* Heusler ZrNi₂Ga: PET-OMAD-S (machine-learned potential) frequency of the lowest Γ-point optical mode (negative values denote imaginary frequencies) 102.1 cm⁻¹
* hexagonal InGaO₃ (P6₃/mmc), +0.8% [0001] uniaxial strain: DFT-PBEsol frequency of the lowest Γ-point optical mode (negative values denote imaginary frequencies) 81.69 cm⁻¹, orientation-averaged phonon thermal conductivity at 300 K 21.41 W/m·K, 300 K lattice thermal conductivity (LTC) transverse to the c axis 22.56 W/m·K, κL along the c axis at 300 K 19.09 W/m·K, orientation-averaged phonon thermal conductivity at 300 K for isotopically pure material 21.50 W/m·K
* L12 HfIr₃: DFT (r2SCAN) frequency of the lowest Γ-point optical mode (negative values denote imaginary frequencies) 132.0 cm⁻¹
* HgF₂ (mercuric fluoride) (Fm-3m): DFT-PBEsol frequency of the lowest Γ-point optical mode (negative values denote imaginary frequencies) 193.4 cm⁻¹
* Mg₂SiO₄ (magnesium orthosilicate) (Fd-3m), +2.4% [001] uniaxial strain: DFT-PBEsol frequency of the lowest Γ-point optical mode (negative values denote imaginary frequencies) 188.5 cm⁻¹, orientation-averaged phonon thermal conductivity at 300 K 26.34 W/m·K, 300 K lattice thermal conductivity (LTC) transverse to the c axis 27.91 W/m·K, κL along the c axis at 300 K 23.20 W/m·K, orientation-averaged phonon thermal conductivity at 300 K for isotopically pure material 27.04 W/m·K; vs experiment: unstrained Mg2SiO4 (forsterite, Pnma): thermal conductivity 3 W/(m K) (ceramic, approximate typical value), thermal conductivity 3.3 W/(m K) (ceramic), thermal conductivity 3.336 W/(m K) (ceramic)
* W₂Ta (P-3m1): MACE-MPA-0 (machine-learned potential) frequency of the lowest Γ-point optical mode (negative values denote imaginary frequencies) 143.3 cm⁻¹
* VMoN₂ (Pmm2): PET-OMat-S (machine-learned potential) frequency of the lowest Γ-point optical mode (negative values denote imaginary frequencies) 224.2 cm⁻¹
* half-Heusler HfNiSn (F-43m), at 8 GPa: DFT-PBEsol frequency of the lowest Γ-point optical mode (negative values denote imaginary frequencies) 188.8 cm⁻¹, orientation-averaged phonon thermal conductivity at 300 K 24.11 W/m·K, orientation-averaged phonon thermal conductivity at 300 K for isotopically pure material 25.02 W/m·K; vs experiment: HfNiSn (F-43m) at ambient pressure: thermal conductivity 12 W/(m K) (300 K)
* hexagonal close-packed silver, at p = 4.5 GPa: DFT-PBEsol frequency of the lowest Γ-point optical mode (negative values denote imaginary frequencies) 74.15 cm⁻¹, basal-plane ρe-ph at 300 K 1.806 μΩ·cm, e-ph resistivity at 300 K (I ∥ c) 1.726 μΩ·cm, λep 0.134, electron mean free path at 300 K 48.36 nm; vs experiment: Ag (Fm-3m) at ambient pressure: resistivity 1.59 μΩ cm (bulk), electron–phonon coupling constant 0.1 (empirical, from tunnelling, Tc and specific heat); Ag (cubic, Fm-3m) at ambient pressure: resistivity 1.59 μΩ cm (293 K)
* HfTa2C3 (P-3m1): PET-OMat-S (machine-learned potential) frequency of the lowest Γ-point optical mode (negative values denote imaginary frequencies) 102.2 cm⁻¹
* gamma-TiAl (P4/mmm), at 6 GPa: DFT-PBEsol frequency of the lowest Γ-point optical mode (negative values denote imaginary frequencies) 289.0 cm⁻¹, basal-plane ρe-ph at 300 K 15.12 μΩ·cm, e-ph resistivity at 300 K (I ∥ c) 28.00 μΩ·cm, λep 0.430, electron mean free path at 300 K 5.454 nm; vs experiment: TiAl (phase not stated) at ambient pressure: resistivity 48.5 μΩ cm (fused sample)
* W₇Ta (P-4m2): PET-OMat-S (machine-learned potential) frequency of the lowest Γ-point optical mode (negative values denote imaginary frequencies) 99.76 cm⁻¹
* IrCu (P4/mmm): PET-OMAD-S (machine-learned potential) frequency of the lowest Γ-point optical mode (negative values denote imaginary frequencies) 163.7 cm⁻¹
* Lu (lutetium) (P6₃/mmc): DFT-PBEsol frequency of the lowest Γ-point optical mode (negative values denote imaginary frequencies) 73.18 cm⁻¹, e-ph resistivity at 300 K (I ∥ c) 24.41 μΩ·cm, λep 0.570, electron mean free path at 300 K 2.696 nm; vs experiment: resistivity 34.7 μΩ cm (single crystal, along c, 298 K), electron–phonon coupling constant 0.31
* NaAs₃ (R-3m): PET-MAD-S 1.6 (machine-learned potential) frequency of the lowest Γ-point optical mode (negative values denote imaginary frequencies) -60.66 cm⁻¹
* Ta₂GeSi₃ (P4mm): PET-MAD-S 1.6 (machine-learned potential) frequency of the lowest Γ-point optical mode (negative values denote imaginary frequencies) 125.5 cm⁻¹
* Zr₃CN₂ (I4/mmm): PET-OMat-S (machine-learned potential) frequency of the lowest Γ-point optical mode (negative values denote imaginary frequencies) 171.1 cm⁻¹
* fluorite-type lanthanum dihydride, biaxially strained by +3% in the (001) plane, cell otherwise fixed: DFT (r2SCAN) frequency of the lowest Γ-point optical mode (negative values denote imaginary frequencies) 739.5 cm⁻¹, basal-plane ρe-ph at 300 K 26.69 μΩ·cm, e-ph resistivity at 300 K (I ∥ c) 24.69 μΩ·cm, λep 0.284, electron mean free path at 300 K 7.056 nm; vs experiment: unstrained LaH2 (Fm-3m): resistivity 30 μΩ cm (295 K)
* AgPdNi₂Si₄ (Pm): SevenNet-0 (machine-learned potential) (remark: doubtful: it relaxed to a cell whose proportions differ from the given one's by over 8%) frequency of the lowest Γ-point optical mode (negative values denote imaginary frequencies) 73.32 cm⁻¹
* rock-salt lanthanum monotelluride, biaxially strained by -4.5% in the (111) plane, cell otherwise fixed: MACE-MPA-0 (machine-learned potential) frequency of the lowest Γ-point optical mode (negative values denote imaginary frequencies) 159.6 cm⁻¹
* TiCoCu₂ (P4mm): DFT-PBEsol frequency of the lowest Γ-point optical mode (negative values denote imaginary frequencies) 156.5 cm⁻¹
* GaAl₂N₃ (I4/mmm), +3% [100] uniaxial strain: DFT-PBEsol frequency of the lowest Γ-point optical mode (negative values denote imaginary frequencies) 190.7 cm⁻¹, orientation-averaged phonon thermal conductivity at 300 K 20.31 W/m·K, 300 K lattice thermal conductivity (LTC) transverse to the c axis 22.83 W/m·K, orientation-averaged phonon thermal conductivity at 300 K for isotopically pure material 20.40 W/m·K
* white tin (tin), at p = 3 GPa: GFN1-xTB (tight binding) frequency of the lowest Γ-point optical mode (negative values denote imaginary frequencies) -52.90 cm⁻¹
* NiPtAl (I4mm): DFT-PBEsol frequency of the lowest Γ-point optical mode (negative values denote imaginary frequencies) 134.3 cm⁻¹
* TaRhAl₂ (P4/mmm): DFT (r2SCAN) frequency of the lowest Γ-point optical mode (negative values denote imaginary frequencies) 110.8 cm⁻¹
* L12 LaPd3 (Pm-3m), -3.6% biaxial strain in the (001) plane: DFT (r2SCAN) frequency of the lowest Γ-point optical mode (negative values denote imaginary frequencies) 85.72 cm⁻¹
* InGaAlSb3 (P3m1), +1% biaxial strain in the (0001) plane: PET-OMat-S (machine-learned potential) frequency of the lowest Γ-point optical mode (negative values denote imaginary frequencies) 33.09 cm⁻¹
* WSi₃C₄ (P3m1): DFT-PBEsol frequency of the lowest Γ-point optical mode (negative values denote imaginary frequencies) 95.23 cm⁻¹
* cubic potassium bismuthide, at p = 0.5 GPa: DFT-PBEsol frequency of the lowest Γ-point optical mode (negative values denote imaginary frequencies) 61.94 cm⁻¹
* Ruddlesden-Popper barium orthostannate (I4/mmm): DFT-PBEsol frequency of the lowest Γ-point optical mode (negative values denote imaginary frequencies) 86.70 cm⁻¹, orientation-averaged phonon thermal conductivity at 300 K 4.530 W/m·K, 300 K lattice thermal conductivity (LTC) transverse to the c axis 4.842 W/m·K, κL along the c axis at 300 K 3.906 W/m·K, orientation-averaged phonon thermal conductivity at 300 K for isotopically pure material 4.549 W/m·K
* Co2PtAl (I4/mmm): DFT-PBEsol frequency of the lowest Γ-point optical mode (negative values denote imaginary frequencies) 157.1 cm⁻¹
* BeSiN₂ (beryllium silicon nitride) (P-6m2): PET-MAD-S 1.6 (machine-learned potential) frequency of the lowest Γ-point optical mode (negative values denote imaginary frequencies) -411.3 cm⁻¹